Reported measurements

compound	volume of the unit cell (experimental) [Å³]
Tb4CoB13 (P4/mnc, 36 atoms per cell, diffraction)	394.4
ScCuSn (P63mc, Z = 2, powder and single-crystal XRD)	113.9
LaZn (CsCl type, Pm-3m, 2 atoms per cell, 298 K)	53.11
Mg3P2H44O30 (P-1, Z = 1, diffraction)	666.6
K3H3Pd (P42/mnm, Z = 8, diffraction)	1206
SiO2 (C2/m, 72 atoms per cell, diffraction)	1493
Mn4Ta2O9 (P-3c1, Z = 2, powder, 295 K, X-ray diffraction)	352.9
Ga3Ru (P42/mnm, 16 atoms per cell, diffraction)	281
Ge (diamond, Fd-3m, 8 atoms per cell, table headed low temperature)	181.1
NH4ClO3 (KBrO3 type, R3m, hexagonal axes, Z = 3)	261.8
CoAl2O4 (spinel, Fd-3m, Z = 8)	533.4
DyBPd3 (Pm-3m, 5 atoms per cell, diffraction)	70.55